Calculated properties

formula, symmetry, system, functional, remark, calculated electronic band gap [eV], lab value
β-magnesium molybdate, C2/m, -, HSE06, -, 5.20, "band gap = 4.97 eV (single crystal, optical absorption edge)"
PdSiS4, C2/m, -, optB86b-vdW, -, 0.50, -
K3RhF6, C2/m, -, HSE06, -, 4.72, -
Nb2PbC, P6_3/mmc, -, r2SCAN, -, 0.00, -
Rb3VO3S, P2_1/m, -, HSE06, -, 4.38, -
FrAmCl6, R-3m, -, HSE06, -, 1.38, -
ThCuSi, P6_3/mmc, -, r2SCAN, -, 0.00, -
NaCaBe2(BO3)2F, Cc, -, HSE06, -, 7.02, -
VTa2N3, R32, on the lattice of VW2N3, HSE06, -, 0.00, -
LuCoIrGe2, I-4m2, on the lattice of LaCoIrGe2, HISS, -, 0.00, -
HoBi, Fm-3m, -, HSE06, 4f levels left out, 0.00, "band gap = 0 eV (metallic, no gap)"
La4Ti3O12, R-3, +3.6% shear strain between [11-20] and [1-100], HSE06, -, 4.44, "La4Ti3O12 (R-3): optical gap = 3.9 eV (at an unstated temperature, from a diffuse-reflectance Tauc plot, on a powder)"
FeRuSi2, P4/mmm, -, HSE06, -, 0.00, -
MgSnPSb, I2_12_12_1, -, HSE06, -, 1.08, -
Li11TiP5, Cm, -, HSE06, -, 1.25, -
CaPdNiP2, F222, -, HISS, -, 0.00, -
SrCu2SiSe4, I222, -, HSE06, -, 1.32, -
Ru11TcO47Br, P1, -, optB86b-vdW, -, 1.98, -
Rb2In2SiGe3O12, P1, on the lattice of K2In2SiGe3O12, HSE06, -, 4.73, -
Li2CoGeS4, Pc, -, r2SCAN, -, 1.54, -
Rb3LiZn2F9, P-3m1, -, HSE06, -, 0.00, -
Sc7HfW11SbO48, P1, -, HSE06, -, 4.89, -
C6H11BrN2O, P-1, -, HSE06, -, 3.85, -
RbK3U2Te6, C2/m, -, HSE06, -, 1.91, -
Co5Ti6, Immm, -, HSEsol, -, 0.00, -
CaCu2Ga, R-3m, -, PBEsol+D3(BJ), -, 0.00, -
BaOsF6, R-3m, -, PBEsol, doubtful: the gap is so narrow that the bands may be crossed or inverted, 0.03, -
BeSnAsP, Cc, -, HSE06, -, 1.39, -
CdHg5Te6, P3m1, +0.8% uniaxial strain along [0001], HSE12, -, 0.30, -
NbFe5, F-43m, at 6 GPa, HSE06, -, 0.00, -
CaBiGaO4, Cmcm, -, r2SCAN, -, 2.15, -
Sr7Ge3N2, Cmmm, -, HSE06, -, 0.00, -